Cu2CdGe3S8 [P-4]
functional: DFT (r2SCAN)
cell volume per atom: 21.2 Å3/atom

Mn3Ga4 [Immm]
functional: DFT-PBEsol
cell volume per atom: 13.6 Å3/atom

LaZn2Sn2 [I4/mmm, no. 139]
functional: DFT (r2SCAN)
cell volume per atom: 23.9 Å3/atom

Sn3SeTe2 [P3m1], P3m1 order with 33% unlike pairs
functional: PET-OMat-S (machine-learned potential)
cell volume per atom: 31.3 Å3/atom

TlTbSe2 [R-3m, no. 166]
functional: r2SCAN+rVV10
cell volume per atom: 28.6 Å3/atom

matlockite-type BaFI [P4/nmm, no. 129]
functional: DFT (r2SCAN)
cell volume per atom: 29.2 Å3/atom
measured: volume = 28.74 Å³/atom (diffraction)

Zr3PO [R-3]
functional: SevenNet-0 (machine-learned potential)
cell volume per atom: 16.8 Å3/atom

InGa2B3As6 [P3m1, no. 156]
functional: DFT-PBEsol
cell volume per atom: 18.7 Å3/atom